Mo3Cr (Pm-3n) was studied in PBEsol+DMFT, where its Sommerfeld coefficient equals 7.444 mJ/(mol K²).
Within PBEsol+DMFT, Co2NiSi3P6 (C2) is found to have a Sommerfeld coefficient of 17.88 mJ/(mol K²).
Mg3TaRh4 (R-3m) was studied in PBEsol+DMFT, where its Sommerfeld coefficient equals 3.936 mJ/(mol K²).
Within PBEsol+DMFT, YRuPO (P4/nmm) (-1% biaxial strain in the (001) plane) is found to have a Sommerfeld coefficient of 3.444 mJ/(mol K²).
Within PBEsol+DMFT, MoTe2F (R-3m) is found to have a Sommerfeld coefficient of 6.292 mJ/(mol K²).
Co4Ru3Ni (P-4m2) was studied in PBEsol+DMFT, where its Sommerfeld coefficient equals 60.168 mJ/(mol K²).
Mo2IrPt5 (Amm2) (-2% biaxial strain in the (001) plane) was studied in PBEsol+DMFT, where its Sommerfeld coefficient equals 17.280 mJ/(mol K²).
PrTiGe (P4/nmm) was studied in PBEsol+DMFT, where its Sommerfeld coefficient equals 12.582 mJ/(mol K²).
Co2N (Pnnm) was studied in PBEsol+DMFT, where its Sommerfeld coefficient equals 14.898 mJ/(mol K²).
A thin film exposing the (0001) face of Ir4Co (about 11 Å thick ({111} on the underlying cubic axes), with Pt for the outermost Ir) was studied in PBEsol+DMFT, where its Sommerfeld coefficient equals 39.320 mJ/(mol K²).
Ti2MnRu (Fm-3m) was studied in PBEsol+DMFT, where its Sommerfeld coefficient equals 13.464 mJ/(mol K²).
TiMoReS6 (Cm) (at 1.5 GPa) was studied in PBEsol+DMFT, where its Sommerfeld coefficient equals 4.599 mJ/(mol K²).
Ti2Cr6C4AsP3 (Cm) was studied in PBEsol+DMFT, where its Sommerfeld coefficient equals 80.94 mJ/(mol K²).
NiAs-type NbS (-1.5% uniaxial strain along [11-20]) was studied in PBEsol+DMFT, where its Sommerfeld coefficient equals 3.802 mJ/(mol K²).
In the lab, TiSi2 (Fddd) shows a Sommerfeld coefficient of 3.36 mJ/(mol K²) (from 1.6 to 22 K, from the heat capacity, on a single crystal). C54 TiSi2 (Fddd) was studied in PBEsol+DMFT, where its Sommerfeld coefficient equals 2.868 mJ/(mol K²).
Fe2CoB2 (Immm) was studied in PBEsol+DMFT, where its Sommerfeld coefficient equals 43.565 mJ/(mol K²).
Ni5PtAl2 (I4/mmm) was studied in PBEsol+DMFT, where its Sommerfeld coefficient equals 38.328 mJ/(mol K²).
Within PBEsol+DMFT, Co2AlGe (P4/mmm) (on the lattice of Co2AlSi) is found to have a Sommerfeld coefficient of 20.896 mJ/(mol K²).
CoPdS2 (P-6m2) was studied in PBEsol+DMFT, where its Sommerfeld coefficient equals 8.336 mJ/(mol K²).
Within PBEsol+DMFT, V3Mn6AlGa2 (Immm) is found to have a Sommerfeld coefficient of 121.4 mJ/(mol K²).
Co2AgCu2 (I4mm) was studied in PBEsol+DMFT, where its Sommerfeld coefficient equals 71.20 mJ/(mol K²).
Y6Ni2LiCu3Al6 (P-6) was studied in PBEsol+DMFT, where its Sommerfeld coefficient equals 34.09 mJ/(mol K²).
CaFeSb2 (P4/nmm) (at 1 GPa) was studied in PBEsol+DMFT, where its Sommerfeld coefficient equals 11.792 mJ/(mol K²).
Within PBEsol+DMFT, CaCo2O6 (P-31m) (+2.25% uniaxial strain along [11-20]) is found to have a Sommerfeld coefficient of 88.641 mJ/(mol K²).
Pd2Rh2Ni (Cm) was studied in PBEsol+DMFT, where its Sommerfeld coefficient equals 31.220 mJ/(mol K²).
Within PBEsol+DMFT, Ta3Mo2WB6 (C2) is found to have a Sommerfeld coefficient of 10.66 mJ/(mol K²).
V6CuTeSe (P-6) (on the lattice of Ti6CuTeSe) was studied in PBEsol+DMFT, where its Sommerfeld coefficient equals 33.903 mJ/(mol K²).
TiAg (Pm-3m) was studied in PBEsol+DMFT, where its Sommerfeld coefficient equals 22.00 mJ/(mol K²).
Within PBEsol+DMFT, Hf3Ti3CoSb2 (P-62m) (on the lattice of Hf3Zr3CoSb2) is found to have a Sommerfeld coefficient of 22.077 mJ/(mol K²).
Experimentally, unstrained Cr2GaC (Cr2AlC type, P63/mmc) has a Sommerfeld coefficient of 20.248 mJ/(mol K²) (specific heat). Cr2GaC MAX phase (P63/mmc) (-3% biaxial strain in the (0001) plane) was studied in PBEsol+DMFT, where its Sommerfeld coefficient equals 8.612 mJ/(mol K²).
Within PBEsol+DMFT, Mn2Ga2Ge (P-3m1) is found to have a Sommerfeld coefficient of 72.60 mJ/(mol K²).
ScPtPdIn (F-43m) was studied in PBEsol+DMFT, where its Sommerfeld coefficient equals 4.452 mJ/(mol K²).